Experimental results

By experiment, one obtains for Al3Bi5Cl12 (R-3c, hexagonal axes, Z = 6, diffraction) a cell volume of 3670 Å³.